First-principles data

crystal; symmetry; case; method; remark; result; experiment
trigonal Ra2SrF6; P-3m1, trigonal; -; HSE06, of the electrons alone, at long wavelengths; -; "birefringence 0.001; refractive index 1.482"; -
In2O3; P3121; -; r2SCAN meta-GGA; -; mean electron effective mass 0.14 m_e; In2O3 (Ia-3): electron mass 0.3 m_e (density-of-states)
tetragonal InSnSeBr; P4/nmm, tetragonal; -; r2SCAN meta-GGA; -; "density-of-states mass of the electrons 0.85 mₑ; electron mass in the lightest direction 0.14 mₑ; electron mass in the heaviest direction 3.03 mₑ; electrons' distance to the next band at their edge 0.85 eV; density-of-states mass of the holes 1.58 mₑ; hole mass in the lightest direction 0.48 mₑ"; -
monoclinic VNBr2; C2/m, monoclinic; -; r2SCAN+rVV10; -; volume 22.7 Å³/atom; -
orthorhombic TlHgCl3; Pnma, orthorhombic; -; r2SCAN+rVV10; -; bulk modulus 21 GPa; -
Na2FeAuF6; I4/mmm; -; r2SCAN+U; -; net magnetic moment 0.00 μB/atom; -
spinel-type HgAl2Se4; -; -; HSE06 hybrid DFT; -; "theoretical least direct gap 1.42 eV; theoretical band gap with spin-orbit coupling 1.28 eV; density 5.90 g/cm³; energy above competing phases 41 meV/atom"; density 6.06 g/cm³ (spinel, metastable high-pressure phase, X-ray density)
KBaP; Pnma; -; r2SCAN+rVV10; -; "density 3.09 g/cm³; energy above competing phases 22 meV/atom; cohesive energy 3.12 eV/atom"; -
tetragonal Tl2InGaSe4; I-42m, tetragonal; -; PET-MAD-S 1.6 (machine-learned potential); -; "shear modulus (Hill average) 12.68 GPa; Young's modulus (Hill average) 32.99 GPa; highest zone-centre vibration of the computed cell 249.3 cm⁻¹; energy of mixing from TlInSe2 and TlGaSe2 in the I4/mcm structure 0.649 meV/atom; Poisson's ratio (Hill average) 0.301; longitudinal speed of sound in a polycrystal 2.562 km/s"; -
Tc5ZnGa3Si6; C2; gap: G0W0, wavelength: 589, thickness: 500; G0W0@r2SCAN; -; theoretical band gap by G0W0 to which the spectrum is moved 0.73 eV; -
tetragonal BaBiO2I; P4/nmm, tetragonal; -; r2SCAN+rVV10; -; "density 7.03 g/cm³; energy above competing phases 189 meV/atom; cohesive energy 4.26 eV/atom"; -
AlB2-type hafnium diboride; -; at 5 GPa; r2SCAN meta-GGA; -; "lowest optical phonon at the zone centre (negative if imaginary) 458.6 cm⁻¹; resistivity from phonons at 300 K (in the basal plane) 4.366 μΩ cm; resistivity from phonons at 300 K (along c) 5.290 μΩ cm; electron-phonon coupling constant λ 0.130; electrons' mean free path at 300 K 49.02 nm"; HfB2 (P6/mmm) at ambient pressure: resistivity 9.09 μΩ cm, resistivity 8.8 μΩ cm (293 K)
monoclinic RbNa3Pt2C4; Pm, monoclinic; -; r2SCAN+rVV10; -; "density 4.90 g/cm³; energy above competing phases 77 meV/atom; cohesive energy 4.79 eV/atom"; -
rhombohedral ThZnPN; R-3m, rhombohedral; -; GGA-PBEsol; -; "electronic permittivity 11.48; lowest optical vibration at Γ 74 cm⁻¹; highest vibration at Γ, with the longitudinal shift 595 cm⁻¹; mean frequency of the polar vibrations 220 cm⁻¹"; -
YRe2SiC; Cmcm; -; r2SCAN meta-GGA; -; "share of sunlight that a flat surface absorbs 43 %; plasmonic quality −ε1/ε2 at 450 nm 0.00; reflectance at 450 nm 43 %; contrast of the reflectance between polarisations at 450 nm 6 points"; -
half-Heusler ScNiSb; F-43m, cubic; -; HSE06 hybrid DFT; -; theoretical band gap 0.39 eV; band gap 0.38 eV (Arrhenius fit of resistivity)
monoclinic Ga4As3P; Cm, monoclinic; (001)-plane biaxial strain: -3%; GW (G0W0@PBE); -; theoretical smallest direct gap 1.416 eV; Ga4As3P (alloy, F-43m): band gap 1.72 eV (film, photoluminescence)
scheelite lutetium orthovanadate; -; -; r2SCAN meta-GGA; -; theoretical least direct gap 2.94 eV; LuVO4 (I41/amd): band gap 3.76 eV (optical absorption)
Sr6SnPbO2; Fm-3m; -; GGA-PBE; -; bulk modulus 43 GPa; -
tetragonal TiNI (titanium nitride iodide); P4_2/nmc, tetragonal; -; r2SCAN+D4; -; net magnetic moment 0.00 μB/atom; -
tetragonal NaCuSe; P4/nmm, tetragonal; -; GGA-PBE; -; "density 4.74 g/cm³; cohesive energy 3.00 eV/atom; states at Fermi level 0.00 per eV per atom"; -
trigonal BeZnS2; P3m1, trigonal; +3% equibiaxial strain in (0001), other strain components zero; GGA-PBEsol; -; "energy relative to the unstrained cell 16.56 meV/atom; mean in-plane stress, positive in tension 5.335 GPa"; -
hexagonal CsVI3; P6_3/mmc, hexagonal; transition: Néel; r2SCAN linear response, Monte Carlo; -; Néel temperature by linear response 43 K; Néel temperature 34.8 K (by neutron scattering)
cubic BaZn; Pm-3m, cubic; -; r2SCAN+SOC; -; formation energy -0.16 eV/atom; -
WB4; P63/mmc; -; GGA-PBE; -; net magnetic moment 0.00 μB/atom; -
monoclinic La3Al3N2O6; Cm, monoclinic; point defect V_Al^{0} (4-fold site), 28-atom supercell; HSEsol; doubtful; theoretical widest gap near the Fermi level 1.143 eV; -
trigonal PtTe2 (platinum ditelluride); P-3m1, trigonal; -; optB86b-vdW; -; theoretical band gap 0.00 eV; PtTe2 (1T monolayer, P-3m1): band gap 0.51 eV (monolayer, film, scanning tunneling spectroscopy)
half-Heusler LuPdSb; F-43m; -; DFT-LDA; -; lowest optical phonon at the zone centre (negative if imaginary) 146.6 cm⁻¹; -
cubic KTaO3 (KTO); Pm-3m, cubic; -; r2SCAN+rVV10; -; "density 7.05 g/cm³; energy above competing phases -100 meV/atom; cohesive energy 6.55 eV/atom"; density 7.012 g/cm³ (cubic perovskite)
orthorhombic Ca3P2 (calcium phosphide); Pnma, orthorhombic; -; r2SCAN+rVV10; -; "density 2.43 g/cm³; energy above competing phases -27 meV/atom; cohesive energy 4.09 eV/atom"; Ca3P2 (trigonal, R3m): density 2.51 g/cm³
beta1-trinickel silicide; -; nonmagnetic calculation; r2SCAN meta-GGA; -; "density 8.15 g/cm³; cohesive energy 5.09 eV/atom; states at Fermi level 0.508 per eV per atom"; Ni3Si (Pm-3m): density 7.87 g/cm³
RbPd5P3; Cmcm; -; a learned potential, at 300 K with vibrations, on a structure that the potential relaxed and DFT didn't; -; volume at 300 K with vibrations by a learned potential 17.37 Å³ per atom; -